- Ru2Si (P-62m), at the lattice parameters of Co2Si: LDA DOS within ~0.2 eV of EF 0.589 states/eV per atom
- PbBi6O12 (R-3): r2SCAN net spin moment 0.10 μ_B/atom
- MgCr2F12 (P-1): r2SCAN+U+rVV10 shifted to the HSE06 gap n∞ 1.77, high-frequency relative permittivity 3.14, n(589 nm) 1.84, Δn(λ → ∞) 0.052, Δn(589 nm) 0.051, Abbe value 11
- ZrRh2Au (P4/mmm): r2SCAN formation enthalpy -0.72 eV atom⁻¹
- Pd5Au (Cmmm): PBEsol+DMFT maximum PM-phase persistent d-shell moment 0.125 Bohr magnetons, largest unscreened (instantaneous) d-shell local moment 0.716 Bohr magnetons, quasiparticle mass enhancement 1.246
- RuIn3 (P42/mnm), Ru 3d photoelectron line, reference: ruthenium, in space group 194: r2SCAN binding energy EB (E_VBM = 0) 279.13 eV, shift in binding energy -0.87 eV, initial-state contribution to the binding energy shift -1.20 eV, final-state contribution to the core-level shift 0.33 eV
- SrHfO3 (C2/m): HISS theoretical smallest direct gap 6.110 eV; vs experiment: SrHfO3 (Pnma): band gap 6.1 eV (film, spectroscopic ellipsometry)
- Y2Cr3O12 (Fddd): r2SCAN electron effective mass 1.40 m_e
- ReB2-type RuB2: optB86b-vdW theoretical energy gap 0.00 eV; vs experiment: RuB2 (orthorhombic layered, puckered boron honeycomb, Pmmn): band gap 0 eV (metallic, no gap)
- NaHg11S12 (C2): r2SCAN+rVV10 length of lattice vector a 14.13 Å, unit cell dimension b 8.168 Å, c-axis length 9.629 Å
- KFe2Al3Te2 (P2/c), double counting: fixed, bands: r2scan, kelvin: 600, wavelength: 5000: r2SCAN+DMFT at 600 K with no U on the anions and a fixed double counting Eg from paramagnetic DMFT optics 0.0 eV, reflectance at a wavelength of 5000 nm from dynamical mean-field theory 64 %, DMFT absorption coefficient at 5000 nm 13.4 per μm, optical spectral weight ratio SW_DMFT/SW_band (0.5 eV cutoff) 71 %, DMFT solar absorptance of a flat surface 68 %, DMFT-calculated visible light transmission (VLT) through a 10 nm metal layer 57 %
- Cd3Zn3S5Se (P3m1): MN15-L theoretical energy gap 1.89 eV
- CuAuGa2Te4 (I-42m): r2SCAN+rVV10 Cu 3d PDOS at EF (states/eV/Cu atom) 0.014, Au 5d PDOS at EF (states/eV/Au atom) 0.010, Ga 4s PDOS at EF (states/eV/Ga atom) 0.002, Ga 4p PDOS at EF (states/eV/Ga atom) 0.001, Te 5s PDOS at EF (states/eV/Te atom) 0.00, Te 5p PDOS at EF (states/eV/Te atom) 0.018
- C10H10Cl10Cu3N2 (P-1): r2SCAN+rVV10 shifted to the HSE06 gap photon energy hν at the 1 per micron onset of direct absorption 3.06 eV, theoretical excess of the optical onset over the energy gap 0.23 eV, photon energy hν at the 10 per micron onset of direct absorption 3.09 eV, optical absorption coefficient for vertical transitions at a wavelength of 589 nm 0.00 per μm, η_max of an ideal 0.5 μm thick solar cell (direct transitions only) 3.0 %
- KTeS3 (P-1): r2SCAN B0 13 GPa
- AgInS2 (P-4m2): vdW-DF lowest optical-branch frequency at the BZ center (negative for an imaginary mode) 36.07 cm⁻¹
- ordered Ta1.5Nb0.5Mo (P4/mmm): r2SCAN average volume per atom 17.1 Å^3/atom
- Cr(OH)F (P212121): r2SCAN+U electric field gradient Vzz at F 5.27 ×10²¹ V/m², asymmetry parameter η of the F EFG tensor 0.43
- C8H20F4O4Te (P21): r2SCAN+rVV10 average volume per atom 9.0 Å^3/atom
- amorphous indium-arsenic-tellurium-selenium (8 at.% In, 20 at.% As, 26 at.% Te and 46 at.% Se): r2SCAN+rVV10 (remark: a learned potential made the glass) harmonic cV at 100 K 0.201 kJ/(kg K), harmonic cV at 150 K 0.231 kJ/(kg K), harmonic cV at 200 K 0.245 kJ/(kg K), harmonic cV at 250 K 0.252 kJ/(kg K), harmonic cV at room temperature 0.256 kJ/(kg K), harmonic cV at 400 K 0.261 kJ/(kg K)
- C2H7ClN4S (P21/c): r2SCAN+rVV10 average QTAIM charge of C 1.30 e, average QTAIM charge of H 0.49 e, average QTAIM charge of N -1.31 e, average QTAIM charge of S 0.01 e, average QTAIM charge of Cl -0.77 e
- CsAuSiS3 (C2/m): r2SCAN+rVV10 shifted to the HSE06 gap a-axis refractive index at 589 nm 2.07, refractive index for 589 nm light polarised parallel to the b-axis 2.21, refractive index at 589 nm normal to the ab plane 2.35
- amorphous Zr27.3Ba9.1O63.6: r2SCAN+rVV10 (remark: a learned potential made the glass) κ_min (Cahill-Pohl, 300 K) 0.86 W/m-K, Cahill–Pohl κ_min in the high-temperature limit 0.94 W/m-K, vL 4.89 km/s, shear wave velocity 2.63 km/s
- TlAg(CO3)2 (R-3): r2SCAN B0 76 GPa
- LaCdPO (P4/nmm), temperature: 300: Boltzmann equation in r2SCAN r2SCAN BTE lattice thermal conductivity at room temperature, averaged over x, y and z 5.98 W/m-K, smallest principal value of the lattice thermal conductivity tensor at room temperature calculated with the r²SCAN functional 2.92 W/m-K, r2SCAN anisotropy ratio (max/min) of the lattice thermal conductivity κL at room temperature 2.6, mean phonon Γ/ω (r2SCAN, 300 K) 2.2 %, ratio of coherence conductivity κc to total lattice thermal conductivity κL at room temperature (BTE with the r2SCAN functional) 1.85 %
- C20H26O16Zn2 (P-1), holes in the valence band: HSE06 with spin–orbit coupling (remark: The holes are so heavy that they may hop rather than move in bands, which the calculation assumes) S (900 K, doping 1e+18 cm⁻³) 723 μV/K, S (900 K, doping 1e+19 cm⁻³) 524 μV/K, S (900 K, doping 1e+20 cm⁻³) 324 μV/K, S (900 K, doping 1e+21 cm⁻³) 107 μV/K
- BaSrMgGa (F-43m): r2SCAN (remark: metallic, and in good metals electrons carry most of the heat) Pugh's ratio B/G 1.61, longitudinal wave velocity 3.31 km/s, shear sound velocity 1.93 km/s, Debye-averaged speed of sound 2.14 km/s, ΘD 195 K, glass limit of κ_lat 0.37 W/m-K
- MoPt5 (P-62m): r2SCAN DOS within ~0.2 eV of EF 1.136 states/eV per atom, free-carrier plasma energy averaged over all directions 3.907 eV, Drude ħω_p (ab-plane component) 4.324 eV, intraband plasma frequency ωp (E ∥ c) 2.896 eV, directionally averaged resistivity–mean free path product 10.10 10⁻¹⁶ Ω m², basal-plane ρλ 8.472 10⁻¹⁶ Ω m²
- BaTiNiAs2 (I-4m2): r2SCAN shear modulus 34.2 GPa, Young's modulus E 87.9 GPa, lateral contraction ratio ν 0.29, D_calc 6.01 g/cc, K 68.5 GPa, Ranganathan–Ostoja-Starzewski anisotropy index 0.10
- AgGaSe2 (Pmn21): r2SCAN+rVV10 fraction of incident sunlight absorbed by an opaque specimen 72 %, visible light transmittance of a 10 nm film 53 %, spectral width of the hyperbolic regime 0.00 eV, average interband contribution to Im(ε) in the 800–2500 nm range 2.4
- C12H9GdN2O8 (Cc): r2SCAN+rVV10 shifted to the HSE06 gap principal index of refraction at λ = 589 nm with vibration direction 18° from c 1.62, index of refraction at 11° to the a-axis for a wavelength of 589 nm 2.07, refractive index for 589 nm light polarised parallel to the b-axis 2.18
- ScMgTi2N (P4/mmm): r2SCAN ε2 at 3 eV excluding the intraband (Drude) term 13, ε2 at 5 eV excluding the intraband (Drude) term 6.4